LaTeSO6 (space group C2/m)
functional: r2SCAN+rVV10
average volume per atom: 15.1 A^3/atom

La3Mg7In4 (space group Immm)
functional: r2SCAN+rVV10
average volume per atom: 26.2 A^3/atom

tetragonal Ba2SiO4 (space group No. 139)
functional: rigid-ion Morse (force field)
average volume per atom: 14.2 A^3/atom
measured: Ba2SiO4 (Pnma): volume = 15.84 Å³/atom (diffraction)

Ca6SnSiO2 (space group P4/mmm), +1.2% biaxial strain in the (110) plane
functional: SOGGA11
average volume per atom: 23.8 A^3/atom

Ca2Pd4SiGeP2 (space group Amm2)
functional: SevenNet-0 (machine-learned potential)
average volume per atom: 17.7 A^3/atom

monoclinic La4CuP4O (space group No. 10)
functional: r2SCAN+rVV10
average volume per atom: 23.3 A^3/atom

lonsdaleite Ge, -1.5% strain applied along the [1-100] axis
functional: PET-MAD-S 1.6 (machine-learned potential)
average volume per atom: 22.8 A^3/atom
measured: unstrained Ge (Fd-3m): volume = 22.63 Å³/atom (diffraction)

K3AuO2 (space group Ibam)
functional: r2SCAN+D3(BJ)
average volume per atom: 19.9 A^3/atom

monoclinic Mg3S2Se (space group No. 9)
functional: r2SCAN
average volume per atom: 23.7 A^3/atom

TiRh3Zn2 (space group P4/nmm)
functional: r2SCAN
average volume per atom: 13.6 A^3/atom

ZrFe2Al (space group Immm)
functional: PBEsol
average volume per atom: 13.4 A^3/atom

orthorhombic MoSe3 (space group No. 74)
functional: PET-MAD-S 1.6 (machine-learned potential)
average volume per atom: 23.1 A^3/atom

orthorhombic InSn5 (space group No. 65)
functional: r2SCAN
average volume per atom: 27.1 A^3/atom

Sn2InN (space group R3m)
functional: r2SCAN
average volume per atom: 21.1 A^3/atom

tetragonal Y3Mg4Ag (space group No. 123)
functional: r2SCAN
average volume per atom: 25.2 A^3/atom

monoclinic NbV6Mo3 (space group No. 11)
functional: r2SCAN
average volume per atom: 14.4 A^3/atom

triclinic C6H14MgN8O14 (space group No. 2)
functional: r2SCAN+rVV10
average volume per atom: 9.4 A^3/atom
measured: volume = 9.83 Å³/atom (150 K, diffraction)

pyrite-type MnSe2 (space group Pa-3)
functional: SCAN
average volume per atom: 21.7 A^3/atom
measured: volume = 22.02 Å³/atom (diffraction)

hexagonal TiMoN2 (space group No. 187)
functional: HSE06
average volume per atom: 9.5 A^3/atom

tetragonal Lu2VAsO8 (space group No. 119)
functional: SevenNet-l3i5 (machine-learned potential)
average volume per atom: 13.0 A^3/atom

tetragonal Sr2SbAs2 (space group No. 127)
functional: r2SCAN+rVV10
average volume per atom: 27.5 A^3/atom

Nb2CuAs (space group P21/m)
functional: r2SCAN
average volume per atom: 15.7 A^3/atom

tetragonal CaSbTe2F (space group No. 129)
functional: r2SCAN+rVV10
average volume per atom: 26.7 A^3/atom

orthorhombic ordered Mg2.5Zn0.5Sb2 (space group No. 24)
functional: r2SCAN
average volume per atom: 28.5 A^3/atom

triclinic C8H6N2O2Te4 (space group No. 2)
functional: r2SCAN+D3(BJ)
average volume per atom: 14.5 A^3/atom

triclinic SrWBS5 (space group No. 2)
functional: r2SCAN
average volume per atom: 22.0 A^3/atom

trigonal TlCrTe2 (space group No. 164)
functional: r2SCAN
average volume per atom: 29.1 A^3/atom

tetragonal Nb3Te2 (space group No. 139), +0.75% strain applied along the [110] axis
functional: r2SCAN+D3(BJ)
average volume per atom: 22.3 A^3/atom

triclinic C5H8N12O5 (space group No. 2)
functional: r2SCAN+rVV10
average volume per atom: 9.3 A^3/atom
measured: volume = 9.91 Å³/atom (296 K, diffraction)

2H-SiC (space group No. 186), +1.6% strain applied along the [1-100] axis
functional: GFN1-xTB (tight binding)
average volume per atom: 11.4 A^3/atom
measured: unstrained SiC (P63mc): volume = 10.34 Å³/atom (diffraction)

cubic ZrPtNi4 (space group No. 216), at 5 GPa
functional: N12
average volume per atom: 12.3 A^3/atom

monoclinic SnMoS4 (space group No. 8)
functional: rVV10
average volume per atom: 21.4 A^3/atom